DFT-HSE06 run on CuF6Hf in C2/m, #12 finished: calculated band-gap energy = 4.79 eV
DFT-HSE06 run on Ge5Pb3 in Amm2, #38, biaxially strained by +2.25% in the (010) plane finished: calculated band-gap energy = 0.00 eV
DFT-HSE06 run on KO8PrSe2 in P21/c, #14 (remark: 4f levels left out) finished: calculated band-gap energy = 5.88 eV
sX-LDA run on CdPb3S3Se in R3m, on the lattice of MgPb3S3Se finished: calculated band-gap energy = 0.60 eV
DFT-HSE06 run on Al2MgS4 in Pnma, #62 finished: calculated band-gap energy = 4.06 eV [expt.: band gap = 4.14 eV (single crystal, 300 K, optical energy gap)]
DFT-HSE06 run on BiIn3S6 in P21/m, #11 finished: calculated band-gap energy = 2.34 eV
rVV10 run on VZr4S6Se4 in P3m1 finished: calculated band-gap energy = 0.00 eV
DFT-r2SCAN run on Ag3Au2Y3 in P-62m, #189, +3% uniaxial deformation along [11-20] finished: calculated band-gap energy = 0.00 eV
DFT (LDA) run on AgCo2La in P4/mmm, #123 finished: calculated band-gap energy = 0.00 eV
DSH run on Ca2HfO4 in Pbam finished: calculated band-gap energy = 6.81 eV
DFT-HSE06 run on CdF6In2Zn in P4/mmm, #123, at 3 GPa finished: calculated band-gap energy = 3.74 eV
DD-RSH-CAM with spin-orbit coupling run on Sc4Zr3O12 in P-1 finished: calculated band-gap energy = 6.95 eV
rev-vdW-DF2 run on AuCu2S2 in I4/mmm, #139, fixed AuAg2S2 cell finished: calculated band-gap energy = 0.00 eV
DFT-PBEsol run on Bi2Hf6Sn in P-62m, #189, -1.5% uniaxial deformation along [0001] finished: calculated band-gap energy = 0.00 eV
DFT-HSE06 run on Ba3LaAlGeO8 in Pc finished: calculated band-gap energy = 5.57 eV
DFT-HSE06 run on InO19Ta7 in P-6c2, #188 finished: calculated band-gap energy = 3.69 eV
DFT (LDA) run on ZrS3 in P21/m, -3% uniaxial strain along [010] finished: calculated band-gap energy = 0.45 eV [expt.: unstrained ZrS3 (monoclinic, P21/m): optical gap = 2.17 eV (single crystal, optical transmission)]
DFT-r2SCAN run on Cd31CrO16Te16 in C2, #5 finished: calculated band-gap energy = 0.00 eV
DFT-HSE06 run on SnPt3S8 in C2/m finished: calculated band-gap energy = 1.47 eV
DFT-HSE06 run on double perovskite Sr2AlTaO6 in Fm-3m finished: calculated band-gap energy = 5.21 eV
DFT-HSE06 run on C11H9Cl2NO6 in P-1, #2 finished: calculated band-gap energy = 2.29 eV
DSH run on AsCa4ClS2 in I4/mmm, #139 finished: calculated band-gap energy = 2.82 eV
DFT-HSE06 run on MnO3Ti in R3c, #161 finished: calculated band-gap energy = 3.13 eV
DFT-HSE06 run on Rb3MnH8 in P63mc finished: calculated band-gap energy = 3.49 eV